DFT results

DFT-HSE06 gives Na₃Li₃Mn₂(CO₃)₂(PO₄)₂ in P1 a sizes of the largest moments within atomic spheres (Mn) of 4.21 μB.
DFT-HSE06 gives Pd₂Bi₂Te in Cmc2₁ a computed band gap of 0.0 eV.
DFT-HSE06 predicts that La4Al3In in C2/m (remark: without LO-TO splitting) has a highest zone-center phonon frequency of 291 cm-1.
DFT-r2SCAN predicts that the (112̄0) CoPd₃Ni₃ surface in R3m (5.2 Å film) has a net magnetic moment of 0.8 μB/atom.
r2SCAN+U gives MnOF in P4₁2₁2 (at 600 K) a lattice thermal conductivity (a) of 4.9 W/(m K), a lattice thermal conductivity (b) of 4.9 W/(m K) and a lattice thermal conductivity (c) of 6.7 W/(m K).
HSE06 + SOC gives electrons in AgB4O6F in C2 a Seebeck coefficient at 600 K (doping 1e+18 per cm³) of -535 μV/K, a Seebeck coefficient at 600 K (doping 1e+19 per cm³) of -338 μV/K, a Seebeck coefficient at 600 K (doping 1e+20 per cm³) of -156 μV/K and a Seebeck coefficient at 600 K (doping 1e+21 per cm³) of -41 μV/K.
DFT-r2SCAN gives La₃RhPt in P2₁/m (remark: metallic, and in good metals electrons carry most of the heat) a bulk over shear modulus of 3.25, a longitudinal sound speed of 3.17 km/s, a transverse sound speed of 1.48 km/s, a mean sound speed of 1.67 km/s, a Debye temperature of 161 K and a minimum lattice thermal conductivity of 0.36 W/(m K).
DFT-r2SCAN predicts that PrCoBN in P4/nmm (remark: 4f moments left out) has a net magnetic moment of 0.0 μB/atom.
mBEEF gives Zn₂GeSiSb₄ in I4̄ a volume of 28 Å³/atom.
DFT-r2SCAN predicts that Ti₂RhPdAl₂ in P6̄m2 has an absorption of a small sphere in water (400 to 700 nm) of 16 μm²/μm³ and an absorption of a small sphere in water (700 to 1350 nm) of 4.8 μm²/μm³.
DFT-r2SCAN predicts that La₆ZnSi₂ in Immm has a bulk modulus of 37 GPa.
r2SCAN+U shifted to the HSE06 gap predicts that Mn₃VO₈ in Cmc2₁ has a computed onset above band gap of 0.05 eV, an onset of direct absorption at 10 per μm of 2.35 eV, a direct absorption at 589 nm of 0.00 per μm and an efficiency of an ideal solar cell 0.5 μm thick by direct absorption of 16.0 %.
SevenNet-l3i5+D3(BJ) (machine-learned potential) gives LaSbS₂F₂ in Pmn2₁ a volume of 19 Å³/atom.
r2SCAN + SOC predicts that holes in silver zinc phosphate (AgZnPO₄) in P2₁/c (remark: The holes are so heavy that they may hop rather than move in bands, which the calculation assumes) has a Seebeck coefficient at 900 K (doping 1e+18 per cm³) of 828 μV/K, a Seebeck coefficient at 900 K (doping 1e+19 per cm³) of 629 μV/K, a Seebeck coefficient at 900 K (doping 1e+20 per cm³) of 431 μV/K and a Seebeck coefficient at 900 K (doping 1e+21 per cm³) of 231 μV/K.
DFT-HSE06 gives Rb₄P₂S₆ in P2₁/c a computed least direct gap of 4.10 eV and a computed band gap with spin-orbit coupling of 4.05 eV.
DFT-r2SCAN gives CeZn in Pm3̄m a log moment slope with log volume of 0.74 and a hydrostatic bulk modulus of 44.5 GPa.
DFT-HSE06 gives SrSnS3 in R-3c a computed smallest direct gap of 1.035 eV.
MACE-MPA-0 (machine-learned potential) predicts that Li3WO3H3 in R3 has a bulk modulus of 51 GPa.
DFT-r2SCAN predicts that a-Al₂O₃ covered by Tl₃Pt (remark: a learned potential made the glass; this method failed a lab check: effective work function on HfO₂) has an effective work function of 3.855 eV.
DD-RSH-CAM gives an O vacancy in Ge₃O₄ in P4₂/mbc (site 8g at 0.33 0.83 0.25) (remark: further charges may be stable) a transition level above valence band (+2/+1) of 1.21 eV, a transition level below conduction band (+2/+1) of 2.66 eV, a transition level above valence band (+1/0) of 1.86 eV, a transition level below conduction band (+1/0) of 2.01 eV, a transition level above valence band (0/-1) of 2.67 eV and a transition level below conduction band (0/-1) of 1.20 eV.
r2SCAN+U gives SrNi2(PO4)2 in P-1 a formation energy of -2.4 eV/atom.
DFT-PBEsol gives potassium bismuth disulfide (KBiS₂) in R3m (at 3 GPa) a lowest optical phonon at the zone centre (negative if imaginary) of 81.60 cm⁻¹, a mean electronic relative permittivity of 7.823, a long-wavelength refractive index (mean over directions) of 2.797 and a birefringence (extraordinary less ordinary index) of -0.772.
DFT-r2SCAN gives CuV₄O₁₁ in Cm a mean Bader basin volume (Cu) of 9.3 Å³, a mean Bader basin volume (V) of 6.6 Å³ and a mean Bader basin volume (O) of 13.5 Å³.
DFT-r2SCAN gives Sc₃Mn₄Fe₁₄In₄Sn₁₄ in Amm2 a volume of 17 Å³/atom.
DFT-PBEsol gives a (10-11) film of Zr₃O₂ (about 12 Å thick, with Hf for the outermost Zr) a mean distance to the nearest neighbour of 2.179 Å, a height between the outermost atoms of 10.26 Å and a distance from a replaced site to the nearest atom of the rest of the film of 2.047 Å.
r2SCAN+rVV10 gives Zn₂AuTe₃ in Cc a nearest neighbours (Zn–Te) of 2.62 Å and a nearest neighbours (Au–Te) of 2.66 Å.
DFT-r2SCAN predicts that PbTiO3 in R-3c has a volume of 12 Å³/atom. Experiment gives PbTiO3 (P4mm) a volume of 12.63 Å³/atom (diffraction).
r2SCAN+rVV10 predicts that LiBa₂Ag₃Sb₄ in P4̄m2 has a states at the Fermi level of 0.31 per eV per atom.
r2SCAN+rVV10 with HSE06 band edges predicts that Ni on Cu's site in Cu2InAlTe4 in I-42m (remark: further charges may be stable) has a unpaired electrons (charge +1) of 2, a unpaired electrons (charge 0) of 1 and a unpaired electrons (charge -1) of 0.00.
DFT (LDA) gives ScAuIn₅ in P4/mmm a computed band gap of 0.0 eV.
HSE06 + SOC predicts that Bi₂Te₂Se in P2₁/m has a undoped Seebeck coefficient (300 K) of -168 μV/K, a undoped Seebeck coefficient (600 K) of -141 μV/K and a undoped Seebeck coefficient (900 K) of -139 μV/K.
DFT-r2SCAN predicts that Ba₂Mg₃Zn₆ in Cmmm has a formation energy of -0.1 eV/atom.